compound & symmetry & method & spin-only magnetisation [T] & experiment \\
\hline
FePt9In2 intermetallic & No. 123 & r2SCAN + SOC & 0.33 & - \\
Au2MnIn intermetallic & No. 10 & r2SCAN + SOC & 0.69 & - \\
TiNbMnCo & P4mm & r2SCAN + SOC & 0.22 & - \\
manganese selenide (Mn5Se8) & No. 216 & r2SCAN + SOC & 0.76 & - \\
VFe2Pd5 intermetallic & No. 55 & r2SCAN + SOC & 0.51 & - \\
Sr3Cr2O8 & P1 & r2SCAN + SOC & 0.13 & Sr3Cr2O8 (monoclinic, orbitally ordered, C2/c): saturation moment per atom = 0.1515 μB (single crystal, in a saturating field, 1.5 K, pulsed high-field magnetisation) \\
Fe3CoNi2 intermetallic & No. 65 & r2SCAN + SOC & 2.06 & - \\
V6FeCo & P4/mmm & r2SCAN + SOC & 0.09 & - \\